Calculated properties

chalcopyrite CdSiAs2 (space group #122), holes
functional: r²SCAN with spin–orbit coupling
Seebeck coefficient α for a doping density of 1e+18/cm³ at 900 K: 646 uV/K
Seebeck coefficient α for a doping density of 1e+19/cm³ at 900 K: 453 uV/K
Seebeck coefficient α for a doping density of 1e+20/cm³ at 900 K: 274 uV/K
Seebeck coefficient α for a doping density of 1e+21/cm³ at 900 K: 131 uV/K

R-phase BiFeO3, Bi and Fe on each other's sites, charge: 0
functional: r²SCAN+U
formation energy of a pair of neighbouring anti-site defects: 3.12 eV

RbPuSnSe3 (space group #11)
functional: r²SCAN+rVV10
saturation magnetization: 0.29 T

BaNd2Mn2O7 (space group I4/mmm)
functional: r²SCAN+U
number of electrons in occupied 5p states per Ba atom: 5.9
normalized first moment of the occupied Ba 5p projected density of states about EF: -12.35 eV
number of electrons in occupied 5d states per Nd atom: 1.2
normalized first moment of the occupied Nd 5d projected density of states about EF: -4.42 eV
number of electrons in occupied 3d states per Mn atom: 4.9
normalized first moment of the occupied Mn 3d projected density of states about EF: -4.51 eV

La6PdTe5 (space group #12)
functional: r²SCAN+rVV10
cell volume per atom: 32.9 Å3/atom

Al4SbAs3 (space group #215)
functional: DFT-PBEsol
remark: doubtful
mean clamped-ion dielectric constant: 10.40
lattice thermal conductivity at 300 K, averaged over x, y and z: 40.65 W/(m K)
mean phonon thermal conductivity κph at 300 K, excluding phonon-isotope scattering: 41.10 W/(m K)
direction-averaged n(0): 3.225

MnSiO3 (space group R-3)
functional: rigid-ion Morse (force field)
lowest q = 0 optical phonon frequency ν_opt (minus sign if imaginary): 161.8 cm⁻¹

Ba2Sr6Ca (space group #12)
functional: DFT (r2SCAN)
mean Bader charge on barium atoms: 0.31 e
mean Bader charge on strontium atoms: 0.14 e
mean Bader charge on calcium atoms: -1.47 e

vacancy-ordered double perovskite Rb2TeBr6 (space group Fm-3m), on the r2SCAN+rVV10 structure
functional: G0W0 from r²SCAN
computed band gap: 3.35 eV
measured: optical gap 2.07 eV (powder, UV-visible absorption edge)

FeV2O6 (space group #15)
functional: r²SCAN+U
average spin moment per Fe atom including induced moments: 4 μB

SrHg (space group Pm-3m)
functional: DFT (LDA)
remark: without LO-TO splitting
highest phonon wavenumber at q = 0 (without LO–TO splitting): 97 cm⁻¹

Sr3Ni2Ga3 (space group #63)
functional: DFT (r2SCAN)
cell volume per atom: 23.6 Å3/atom

La2RuIr3Si4 (space group #115)
functional: DFT (r2SCAN)
compression modulus: 171 GPa

GdMg2 (space group #227), (100) slab, top layer a half-occupied layer of Mg, then Gd
functional: DFT (r2SCAN)
γ_surf: 1.01 J/m2

CaAlGe (space group P-6m2)
functional: DFT (r2SCAN)
mean Ca Bader volume: 14.7 Å³
mean Al Bader volume: 15.0 Å³
mean Ge Bader volume: 38.3 Å³

Hf3NiCu2Zn3 (space group #189)
functional: DFT (r2SCAN)
real permittivity ε′ at 633 nm: 3.0
ε″(633 nm): 25

YNi10Si2 (space group #129)
functional: DFT (r2SCAN)
maximum spin moment within an atomic sphere: 0.33 μB

β-B2O3 (space group #36), O_i defect
functional: hybrid DFT (HSE06)
charge-state transition level (+/0) referenced to the VBM: 2.41 eV
donor ionization energy (+/0): 8.23 eV
charge-state transition level (0/2-) referenced to the VBM: 4.43 eV
charge-state transition level (0/2-) under the CBM: 6.21 eV

YUAsO (space group P4/nmm)
functional: DFT (r2SCAN)
modulus of the U atomic spin moment with SO coupling: 1.95 μB

Sn2CdHgS4 (space group P2/m)
functional: DFT (r2SCAN)
E_f: -0.29 eV per atom

InGaTe2 (space group #140), (101) slab, 10.4 Å slab
functional: DFT-PBEsol
γ_surf: 0.40 J/m2

Rb2IrBr5 (space group P4/mmm)
functional: MACE-MPA-0 (machine-learned potential)
remark: without LO-TO splitting
highest phonon wavenumber at q = 0 (without LO–TO splitting): 190 cm⁻¹

CuIn31P31At (space group #8)
functional: r²SCAN+rVV10
E_f: -0.32 eV per atom

inverse perovskite Ba3PbO (space group #221), Sb_Pb defect, 1 in every 7 substituted
functional: MS-B86bl
remark: doubtful: it includes the strain energy of another functional's geometry
substitution energy E_sub: -0.74 eV

α-PbO2-type GeO2 (space group #60), (021) slab, top layer O, then O and Ge
functional: DFT (r2SCAN)
γ_surf: 1.29 J/m2

Ag3Sc3TiSe8 (space group R-3m)
functional: DFT (r2SCAN)
dimensionless Fröhlich hole–phonon coupling constant: 1.07
polaronic binding energy of a hole: 25 meV
polaron-renormalized hole effective mass: 0.42 m0
effective LO phonon energy ħω_LO: 24 meV

SrCaLaBiO6 (space group #4)
functional: hybrid DFT (HSE06)
E_f: -2.45 eV per atom

hcp Tl(10-10)/monoclinic ZrSe3(001) interface
functional: r²SCAN+rVV10
remark: this method failed a lab check: work of separation
ideal work of separation (W_sep): 0.688 J/m2

CsYCoSe3 (space group Cmcm)
functional: r²SCAN+rVV10
main component Vzz of the EFG tensor at Co: -1.45 ×10²¹ V/m²
asymmetry parameter η of the Co EFG tensor: 0.91
Co quadrupolar coupling magnitude: 14.7 MHz
maximum cobalt nuclear quadrupole resonance (NQR) frequency: 2.87 MHz

MgCrAu14 (space group P4/mmm)
functional: DFT (r2SCAN)
ρλ figure of merit along the worst transport axis: 12.4 ×10⁻¹⁶ Ω m²
current spin polarization: -7 %

a-C-H (28 at.% H, balance C, mass density 2.498 g cm⁻³)
functional: r²SCAN+rVV10
remark: a learned potential made the glass; the glass is under strong stress
constant-volume specific heat (harmonic approximation, 100 K): 0.101 kJ/(kg K)
constant-volume specific heat (harmonic approximation, 150 K): 0.241 kJ/(kg K)
constant-volume specific heat (harmonic approximation, 200 K): 0.410 kJ/(kg K)
constant-volume specific heat (harmonic approximation, 250 K): 0.593 kJ/(kg K)
constant-volume specific heat (harmonic approximation, 300 K): 0.779 kJ/(kg K)
constant-volume specific heat (harmonic approximation, 400 K): 1.13 kJ/(kg K)

ZrGe2O6 (space group #15), Cl_O defect, 8f site at (0.13, 0.49, 0.95), most favorable growth conditions for the defect
functional: r²SCAN with HSE06 band edges
defect formation energy at the valence band maximum (q = +1): -2.42 eV
defect formation energy at the valence band maximum (q = 0): 1.79 eV
defect formation energy at the valence band maximum (q = -1): 5.62 eV